DFT results

Task: estimate the r2SCAN+U result for Ba2MoReO6 in Fm-3m.
Answer: largest atomic moment 1.56 μB, magnetisation 0.09 T and size of the spin polarisation at Fermi level 100 %

Q: What does LDA give for Ga8P7As in F-43m (+2.25% biaxial strain in the (111) plane, other dimensions held)?
A: The calculated smallest direct gap is 0.741 eV.

Task: estimate the PBEsol result for tetragonal SrC2 in I4/mmm.
Answer: calculated smallest direct gap 2.247 eV

Task: estimate the PBEsol result for rhombohedral Al4C3 in R-3m (under 8 GPa pressure).
Answer: change in volume -4.343 %

Task: estimate the PBEsol result for InAlN2 in R3m (-1.6% biaxial strain in the (0001) plane).
Answer: volume 12.6 Å³/atom

As measured, PbCd2O4 (amorphous) has an optical gap of 1.8 eV.
Task: estimate the HSE06 result for PbCd2O4 in Pbam.
Answer: calculated least direct gap 1.26 eV and calculated band gap with spin-orbit coupling 1.16 eV

Task: estimate the r2SCAN result for Co2MnGe in Fm-3m.
Answer: volume 11.5 Å³/atom

Task: estimate the r2SCAN result for LaZnPO in P3m1.
Answer: formation energy -2.00 eV/atom

Q: What does r2SCAN give for TbOs2SiC in Cmcm?
A: The density is 12.68 g/cm³, the energy above competing phases is -30 meV/atom and the states at Fermi level is 0.41 per eV per atom.

Q: What does r2SCAN give for ReFe3Si2 in P-3m1?
A: The largest atomic moment is 2.75 μB, the magnetisation is 0.00 T, the size of the spin polarisation at Fermi level is 0.0 % and the lead of parallel spins over the best other order is -72.3 meV per magnetic atom.

Q: What does r2SCAN+rVV10 give for inverse spinel MgIn2S4 in Imma?
A: The electron effective mass is 0.17 m_e.

Experimentally, SrCl2 (fluorite, Fm-3m) has a shear modulus of 14.34 GPa (single crystal, 300 K, isotropic Hill average from single-crystal elastic constants, ultrasonic pulse), a Poisson's ratio of 0.313 (300 K, Hill average of single-crystal constants, pulse ultrasonic elastic constants), a longitudinal speed of sound of 4.152 km/s (single crystal, 300 K, isotropic Hill average from single-crystal elastic constants, ultrasonic pulse) and a transverse speed of sound of 2.173 km/s (single crystal, 298 K, isotropic Hill average from single-crystal elastic constants, Brillouin scattering).
Task: estimate the PBEsol result for SrCl2 in Pnnm.
Answer: shear modulus (Hill average) 7.02 GPa, Young's modulus (Hill average) 17.47 GPa, Poisson's ratio (Hill average) 0.245, longitudinal speed of sound in a polycrystal 2.743 km/s and transverse speed of sound in a polycrystal 1.593 km/s

Q: What does r2SCAN give for Cs3Ta2Te6 in Amm2?
A: The density is 5.22 g/cm³, the cohesive energy is 3.72 eV/atom and the states at Fermi level is 0.139 per eV per atom.

Task: estimate the r2SCAN+rVV10 result for tetragonal BiOBr in P4/nmm.
Answer: lowest optical vibration at Γ 62 cm⁻¹ and highest vibration at Γ, with the longitudinal shift 526 cm⁻¹

Q: What does the study of doping limits (r2SCAN, against HSE06's band edges) give for SbO(PO4) in C2/c?
A: The p-type doping limit above the valence-band top is 1.18 eV and the n-type doping limit below the conduction-band bottom is -0.85 eV.

Q: What does PBEsol give for TiMoN in P3m1 (on the lattice of TiMoC) (remark: doubtful)?
A: The resistivity at 300 K is 17.7 μΩ cm.

Q: What does r2SCAN give for Hf2In7C in R-3m?
A: The formation energy is -0.28 eV/atom.

Q: What does r2SCAN, with a whole hole give for Rb2LiAlF6 in Fm-3m (element: Li, hole: whole)?
A: The first inflection of the Li K edge with a whole hole is 62.20 eV, the first peak of the Li K edge with a whole hole is 62.60 eV, the cross-section at the first peak of the Li K edge with a whole hole is 34.91 Mb and the tallest peak of the Li K edge with a whole hole is 62.60 eV.

Q: What does r2SCAN give for Li2Be3Si in P-3?
A: The magnetic moment is 0.00 μB/atom.

Task: estimate the optB86b-vdW result for 6R-TaS2.
Answer: magnetic moment 0.00 μB/atom

Task: estimate the PBE+D3(BJ) result for a 2D form of Bi2Sb2S3Te2Se in Cm (2-layer stack).
Answer: cleavage energy 0.48 J/m2

Task: estimate the r2SCAN result for Sb2(AsO4)(PO4) in P-1.
Answer: density 4.50 g/cm³, energy above competing phases 15 meV/atom and cohesive energy 4.53 eV/atom

Q: What does r2SCAN give for LiLaSiO4 in Cc?
A: The density is 4.54 g/cm³, the energy above competing phases is -1 meV/atom and the cohesive energy is 6.31 eV/atom.

Q: What does r2SCAN give for RbScPb in P4/nmm?
A: The density is 4.94 g/cm³, the energy above competing phases is 15 meV/atom and the cohesive energy is 2.93 eV/atom.

Task: estimate the PBEsol result for BaRu2P2 in I4/mmm.
Answer: density 6.927 g/cm³, mean distance to the nearest neighbour 2.522 Å, lattice constant a 4.015 Å, lattice constant c 11.94 Å and mean distance from the Ba site to its 16 nearest neighbours 3.493 Å

As measured, NiO (rocksalt (cubic), Fm-3m) has a band gap of 4.0 eV.
Q: What does PBEsol+DMFT at 600 K, paramagnetic give for NiO in P6_3/mmc (double counting: following, kelvin: 600)?
A: The paramagnet's gap by DMFT is 4.2 eV, the paramagnet's largest lasting local moment along one axis by DMFT is 1.9 μB and the largest instantaneous local moment along one axis by DMFT is 1.91 μB.

Q: What does r2SCAN+D3(BJ) give for CsCl-type CsAu in Pm-3m (+2.4% strain along the [001] axis, no transverse cell relaxation) (remark: doubtful)?
A: The electron effective mass is 0.26 m_e.

Task: estimate the r2SCAN+rVV10 result for In2GeI4 in Pbam.
Answer: calculated band gap 1.74 eV

Q: What does r2SCAN give for Li2AuF6 in P42/mnm?
A: The largest atomic moment is 0.40 μB, the magnetisation is 0.00 T and the lead of parallel spins over the best other order is -28.4 meV per magnetic atom.

Task: estimate the r2SCAN result for ThPoO4 in I41/a.
Answer: calculated band gap 3.26 eV

Task: estimate the PBE result for LuPt in Pm-3m.
Answer: density 15.20 g/cm³, energy above competing phases 40 meV/atom, cohesive energy 6.08 eV/atom and states at Fermi level 0.51 per eV per atom

Task: estimate the LDA result for a 2D form of MoSTe in P-3m1 (2-layer stack).
Answer: cleavage energy 0.20 J/m2